First-principles data

We ran r2SCAN with the coupling to phonons on Zr6AlO (R-3) and found that its Sommerfeld constant from r2SCAN with any spin-orbit coupling correction included is 29.09 mJ/(mol K²).

When orthorhombic YCrO3 (at 600 kelvin) is calculated with r2SCAN+U, the κ_L,a is 4.7 W m-1 K-1, the κ_ph ∥ b is 4.6 W m-1 K-1 and the lattice part of the thermal conductivity along c is 4.7 W m-1 K-1.

When Na3LiPb3O8 (R-3m) is calculated with r2SCAN + spin-orbit coupling, the VB spin splitting is 0.00 meV, the valence-band spin-splitting strength α_v is 0.00 eV Å, the spin splitting Δ_CB is 0.00 meV and the SOC-induced spin-splitting parameter α (conduction band) is 0.00 eV Å.

We ran BLYP on Sr4Au3Sb (I4/mmm) (+2% biaxial strain in the (001) plane) and found that its DOS within ~0.2 eV of E_F is 0.579 states/eV per atom.

We ran PBEsol+D3(BJ) on GaAlN2 (P4/mmm) ((100)-plane biaxial strain: -2%) and found that its mean atomic volume is 8.4 Å³/atom.

We ran r²SCAN on Tm2ZnS4 (Pnma) (at 600 kelvin) and found that its third-order force as a percentage of the second-order force for classical thermal displacements is 28, its 100 × τ_4ph⁻¹/τ_total⁻¹ for heat-carrying modes is 13 and its percent of lattice heat conduction due to interband phonon tunneling is 10.

When K6CoS4 (P63mc) is calculated with r2SCAN+rVV10, the mean atomic volume is 28.0 Å³/atom.

We ran PET-OMAD-S (machine-learned potential) on MgNi2Al (P4/mmm) and found that its bulk modulus B_0 is 126 GPa.

When the (001) surface of Nb5Ge (Cmmm) (ending in half a plane of Nb2Ge over 3 Nb) is calculated with r²SCAN, the work function φ is 3.82 eV.

We ran r²SCAN on ScWN3 (R3c) and found that its electron Fröhlich parameter α_e is 0.809, its polaron binding energy E_pol (electron) is 64 meV, its polaron mass for electrons is 0.74 m_e and its average longitudinal optical (LO) phonon energy is 79 meV.

We ran r²SCAN on KGaH2 (Cmcm) and found that its hydrogen 1s occupation number per atom is 1.2 and its occupied H 1s band center relative to the valence band maximum is -4.29 eV.

We ran r2SCAN+rVV10 on Fr6Br3Cl2 (C2/m) and found that its principal component of the electric field gradient at the chlorine site is -0.02 ×10²¹ V/m².

When K4MnCl6 (Im-3m) is calculated with r2SCAN+U+rVV10, the highest spin moment in any atom-centred sphere is 4.50 Bohr magnetons.

When CoCu3In6 (P3m1) is calculated with r²SCAN, the formation energy is 0.00 eV per atom.

When BiAlTeCl4 (I-4) is calculated with r2SCAN+rVV10, the formation energy is -1.36 eV per atom.

When terbium substituting for calcium in CaBi2HfO6 (R3) is calculated with r2SCAN with HSE06 band edges (remark: 4f levels left out), the (+/−) CTL above the VBM is 3.23 eV and the (+/−) CTL below the CBM is 1.05 eV.

When CoAlSi (F-43m) is calculated with r²SCAN, the cobalt 3d occupation number per atom is 8.1, the centre of gravity of the occupied Co 3d states with respect to the Fermi energy is -1.81 eV, the aluminum 3p occupation number per atom is 2.0, the centre of gravity of the occupied Al 3p states with respect to the Fermi energy is -4.47 eV, the silicon 3p occupation number per atom is 2.8 and the centre of gravity of the occupied Si 3p states with respect to the Fermi energy is -3.91 eV.

We ran r2SCAN+D3(BJ) on a neutral vacant chromium site in CrI3 (P-31m) (24-atom host supercell) and found that its net μ_spin per cell is 12 Bohr magnetons and its largest on-site spin moment is 3.149 Bohr magnetons.

When Mn4Ni2GeSi (P-4m2) is calculated with r²SCAN, the Mn–Ni nearest-neighbor distance is 2.51 angstrom, the Ni–Si nearest-neighbor distance is 2.51 angstrom, the NN Mn–Mn separation is 2.53 angstrom and the Mn–Ge nearest-neighbor distance is 2.59 angstrom.

When CoPaUS4 (P-1) is calculated with r²SCAN, the energy above hull (E_hull) is 88 meV/atom, the cohesive energy is 5.59 eV per atom, the mass density is 7.30 g/cm³ and the SOC-corrected formation energy is -1.530 eV per atom.

We ran r²SCAN on RbKCdO2 (I4mm) and found that its direction-averaged hole mass m_h (harmonic mean) is 2.116 m_e and its median optical excitation energy is 5.926 eV.

We ran r²SCAN on V2Ni9Pd (P4/mmm) and found that its density of states at the Fermi level is 0.50 per eV per atom.

As measured, TiO2 (brookite, Pbca) has a mean surface energy of 1 J/m² (calorimetry). We ran r²SCAN on the (010) surface of brookite TiO2 (Pbca) (ending in O over Ti) and found that its specific surface energy is 1.15 J m⁻².

When Eu2H2ICl (P4mm) is calculated with r²SCAN, the net spin moment is 2.33 Bohr magnetons per atom.

We ran r2SCAN+rVV10 on C7H7CuINO2 (P21/c) and found that its formation energy is -0.29 eV per atom.

We ran GGA-PBEsol on MgPb2Br5Cl (Cm) and found that its frequency of the lowest Γ-point optical mode (negative values denote imaginary frequencies) is 31.37 1/cm, its relative permittivity ε_r (electronic contribution, averaged over directions) is 4.540 and its directionally averaged long-wavelength refractive index is 2.131.

We ran r2SCAN+rVV10 with HSE06 band edges on a WSTe/SnSb2Te4 heterobilayer (remark: this method failed a lab check: barrier for holes) and found that its valence-band offset (SnSb2Te4 minus WSTe) is -0.285 eV.

When CBrF3 (P21/c) is calculated with r2SCAN+rVV10, the formation energy is -1.44 eV per atom.

When H8Ni3P2O12 (P21/c) is calculated with AK13, the largest on-site spin moment is 1.731 Bohr magnetons.

We ran r²SCAN on BaRhCu2 (R3m) and found that its Im ε_inter at ħω = 3 eV is 8.8 and its Im ε_inter at ħω = 5 eV is 3.9.

As measured, LiBr (Fm-3m) has a shear modulus of 14.7 GPa (rock salt, 300 K, Hill average of single-crystal elastic constants, ultrasonic pulse), a Young's modulus of 37.67 GPa (NaCl structure, polycrystal, 298 K, Voigt-Reuss-Hill average of single-crystal constants, from single-crystal elastic constants), a Poisson's ratio of 0.256 (298 K, isotropic value quoted from compiled elastic data), a C11 of 39.37 GPa (NaCl structure, single crystal, 298 K, adiabatic, ultrasonic) and a C12 of 18.8 GPa (rock salt, single crystal). When rock-salt LiBr (Fm-3m) is calculated with rVV10, the isotropic shear modulus is 17.8 GPa, the Young's modulus (isotropic average) is 44.3 GPa, the isotropic Poisson's ratio is 0.246, the C11 is 48.9 GPa, the C12 is 19.2 GPa and the C13 is 19.2 GPa.

When the (0 1 0) mullite-type YMn2O5 surface (top layer 2 O, then Y) is calculated with r2SCAN+U, the surface LUMO depth below the bulk conduction band minimum is 1.18 eV and the mean tensile surface stress (τ_11 + τ_22)/2 is -2.2 N/m.